Q: What does r²SCAN give for Cs2SrMg2S4 (space group C2/m) (remark: without LO-TO splitting)?
A: The highest zone-center phonon is 391 cm⁻¹.

Q: What does MACE-MPA-0 (machine-learned potential) give for CsCl-type RhAl (remark: without LO-TO splitting)?
A: The highest zone-center phonon is 262 cm⁻¹.

Task: estimate the LDA result for CuHf (space group Pm-3m, #221) (remark: without LO-TO splitting).
Answer: highest zone-center phonon 150 cm⁻¹

Q: What does GGA-PBEsol give for V3AlN2 (space group P63/mmc, #194) (remark: without LO-TO splitting)?
A: The highest zone-center phonon is 627 cm⁻¹.

Task: estimate the SevenNet-0 (machine-learned potential) result for Ba2SnBi2 (space group Immm, #71) (remark: without LO-TO splitting).
Answer: highest zone-center phonon 79 cm⁻¹

Q: What does rVV10 give for β-Mg2Si (remark: without LO-TO splitting)?
A: The highest zone-center phonon is 266 cm⁻¹.
When it is measured, the highest zone-centre phonon is 266.9 cm⁻¹ (300 K, infrared-active TO mode).

Task: estimate the GGA-PBEsol result for Cu2NiCo (space group P4/mmm) (remark: without LO-TO splitting).
Answer: highest zone-center phonon 285 cm⁻¹

Task: estimate the PET-OMat-S (machine-learned potential) result for SrPtSb2O6 (space group R3, #146) (remark: doubtful: it relaxed to a cell whose proportions differ from the given one's by over 8%; without LO-TO splitting).
Answer: highest zone-center phonon 689 cm⁻¹

Q: What does r²SCAN give for MgLaNi2P2 (space group P-3m1, #164) (-1% (11-20) biaxial strain) (remark: without LO-TO splitting)?
A: The highest zone-center phonon is 328 cm⁻¹.

Task: estimate the EAM (force field) result for Ni3Ag2PtCu9 (space group Cm) (remark: without LO-TO splitting).
Answer: highest zone-center phonon 262 cm⁻¹

Task: estimate the PET-OMat-S (machine-learned potential) result for AuAlSe2 (space group R-3m) (remark: without LO-TO splitting).
Answer: highest zone-center phonon 354 cm⁻¹

Q: What does rVV10 give for Ga2Al2Te3Se3 (space group Cm, #8) (keeping the Ga2Al2Te3S3 lattice) (remark: without LO-TO splitting)?
A: The highest zone-center phonon is 305 cm⁻¹.

Q: What does rev-vdW-DF2 give for CrO (space group P42/mmc, #131) (remark: not the ground state; without LO-TO splitting)?
A: The highest zone-center phonon is 627 cm⁻¹.

Q: What does GGA-PBEsol give for MnCu5 (space group Cmmm, #65) (remark: without LO-TO splitting)?
A: The highest zone-center phonon is 261 cm⁻¹.

Task: estimate the r²SCAN result for Zr6CoAl2 (space group P-62m, #189) (remark: has imaginary modes; without LO-TO splitting).
Answer: highest zone-center phonon 309 cm⁻¹

Q: What does r²SCAN give for Hf3SnO8 (space group Immm, #71) (remark: without LO-TO splitting)?
A: The highest zone-center phonon is 792 cm⁻¹.